Crystal  Space group  Case  lab value  Theory  Remark  Result
Hf6GaBi2  P-62m  -  -  PBEsol+SOC  -  a-axis plasma energy 1.2 eV; plasma energy along the c axis 2.9 eV
Ag2O3  Fdd2  -  volume 12.36 Å³/atom (diffraction)  HSEsol  -  V/N 12.2 A^3/atom
Sr2AcTaN4  Pmn21  -  -  r2SCAN meta-GGA  -  formation energy relative to the convex hull 3 meV/atom; E_coh per atom 5.62 eV/atom; ρ 6.58 g/cm³; SOC-corrected formation energy -1.337 eV/atom
Mg6InBi5  P-1  -  -  r2SCAN+rVV10  -  electron occupation of the 5s subshell per indium atom 1.7; E_F-referenced center of mass of the occupied In 5s partial DOS -5.01 eV; electron occupation of the 5p subshell per indium atom 2.3; E_F-referenced center of mass of the occupied In 5p partial DOS -2.16 eV; electron occupation of the 6s subshell per bismuth atom 1.9; E_F-referenced center of mass of the occupied Bi 6s partial DOS -10.87 eV
Si11C  P3m1  -  -  r2SCAN meta-GGA  without LO-TO splitting  ω_max(Γ) 717 cm-1
RbCdBr3  Pnma  holes  -  r2SCAN+SOC  -  largest ratio of power factor to scattering time at 300 K 11 ×10¹⁰ W/(m K² s); largest ratio of power factor to scattering time at 600 K 17 ×10¹⁰ W/(m K² s); largest ratio of power factor to scattering time at 900 K 18 ×10¹⁰ W/(m K² s)
NiPtP  Pmn21  -  -  r2SCAN meta-GGA  -  abs. cross section per particle volume (small sphere in water, 400–700 nm) 14 μm²/μm³; abs. cross section per particle volume (small sphere in water, 700–1350 nm) 5.7 μm²/μm³
Ca(N3)2·2H2O  P21/c  -  -  r2SCAN+rVV10 shifted to the HSE06 gap  -  zero-frequency electronic refractive index 1.82; electronic contribution to the dielectric constant 3.32; real refractive index (589 nm) 1.86; long-wavelength birefringence 0.752; birefringence Δn at 589 nm 0.820; energy at which direct absorption first reaches 1 per micrometre 5.75 eV
BaRu2Ge2  Fddd  free carriers (electrons)  -  r2SCAN+SOC  The undoped crystal's own electrons and holes change the coefficient by 10 μV/K or more up to 10²¹ per cm³ at 300 K, up to 10²¹ at 600 K and up to 10²¹ at 900 K, and the second set's often at heavier doping and lower temperature too. Those values, of which some even have their sign reversed, hang on the overlap, and on giving electrons and holes the same relaxation time. HSE06 gives these bands no gap  thermoelectric power (TEP) at 900 K with doping of 1e+18 per cubic centimetre 17 μV K⁻¹; thermoelectric power (TEP) at 900 K with doping of 1e+19 per cubic centimetre 17 μV K⁻¹; thermoelectric power (TEP) at 900 K with doping of 1e+20 per cubic centimetre 14 μV K⁻¹; thermoelectric power (TEP) at 900 K with doping of 1e+21 per cubic centimetre -21 μV K⁻¹
CuCr2PaO8  I-4m2  -  -  r2SCAN+U  -  formation energy relative to the convex hull 155 meV/atom; ρ 5.72 g/cm³; SOC-corrected formation energy -2.194 eV/atom
NaMgPuCl6  P-31c  -  -  r2SCAN+rVV10  -  formation energy relative to the convex hull 38 meV/atom; E_coh per atom 3.91 eV/atom; ρ 3.61 g/cm³; SOC-corrected formation energy -2.288 eV/atom
Ba3SrPd  Pmn21  -  -  r2SCAN+rVV10  -  exfoliation energy per unit area 42.8 meV Å⁻²; energy cost per atom of exfoliating a layer 282 meV/atom; monolayer density of states at the Fermi level 0.65 per eV per atom; work function of the layer 2.46 eV; monolayer total magnetic moment 0.32 μB per formula unit
TiV6W  Amm2  -  -  r2SCAN meta-GGA  metallic, and in good metals electrons carry most of the heat  Pugh's ductility index (B/G) 2.84; longitudinal sound velocity v_L 5.44 km s⁻¹; speed of sound (transverse waves) 2.66 km s⁻¹; average sound velocity 2.99 km s⁻¹; Θ_D 367 K; minimum lattice thermal conductivity κ_min 1.0 W m-1 K-1
3C-SiC  F-43m  +2.25% shear strain between [110] and [001]  -  PET-OMat-S (machine-learned potential)  -  energy relative to the unstrained structure 3.884 meV/atom; shearing stress (τ) 5.271 GPa
ZnC4O4·2H2O  C2/c  holes  -  r2SCAN+SOC  The holes are so heavy that they may hop rather than move in bands, which the calculation assumes  largest ratio of power factor to scattering time at 300 K 9.0 ×10¹⁰ W/(m K² s); largest ratio of power factor to scattering time at 600 K 11 ×10¹⁰ W/(m K² s); largest ratio of power factor to scattering time at 900 K 12 ×10¹⁰ W/(m K² s)
Ba2CrNbO6  P63/mmc  -  -  r2SCAN+U  -  thermal expansion coefficient along the a axis at 300 K 10.1 ppm/K; α_b (300 K) 10.1 ppm/K; c-axis CTE at 300 K 7.9 ppm/K
ordered InSb0.5P0.5  I-42d  -  -  r2SCAN+rVV10  -  calculated electronic band gap 0.48 eV
SrCaZnAs2  Cmc21  -  -  r2SCAN meta-GGA  -  hole polaron coupling constant α 0.76; electron Fröhlich coupling constant 0.71
pyrochlore Y2Pt2O7  -  at 600 K  -  r2SCAN meta-GGA  -  κ_lat 9.4 W m-1 K-1; isotopically pure κ_ph 9.4 W m-1 K-1; lattice thermal conductivity at a grain size of 100 nm 5.2 W m-1 K-1; thermal diffusivity of the lattice 3.0 mm²/s; volumetric heat capacity at constant volume 3.18 MJ/(m³ K); heat-capacity-weighted anharmonic phonon linewidth as a percentage of frequency 2.9
HfZrO4  Pc  Sr on Hf's site next to Y on Hf's site, an ordered alloy  -  HSE06 hybrid DFT  shallow levels aren't counted  lower limit of the stable charge-state range -3 e
Rb2Se(111) with a MnPt(001) overlayer  -  -  -  r2SCAN+rVV10  this method failed a lab check: work of separation  ideal work of separation (W_sep) 0.767 J/m^2
Lu2In  P63/mmc  -  -  r2SCAN meta-GGA  -  Im ε_inter at ħω = 0.5 eV 23; Im ε_inter at ħω = 0.75 eV 15; Im ε_inter at ħω = 1 eV 23; Im ε_inter at ħω = 1.25 eV 31; Im ε_inter at ħω = 1.5 eV 36; Im ε_inter at ħω = 2 eV 15
Fe8Al2Si  R-3m  -  -  r2SCAN meta-GGA  -  formation energy from the elements -0.20 eV/atom
Ti2NiRh  P4/mmm  -  -  r2SCAN meta-GGA  -  Poisson ratio 0.39; ρ 7.61 g/cm³; bulk modulus of elasticity 182 GPa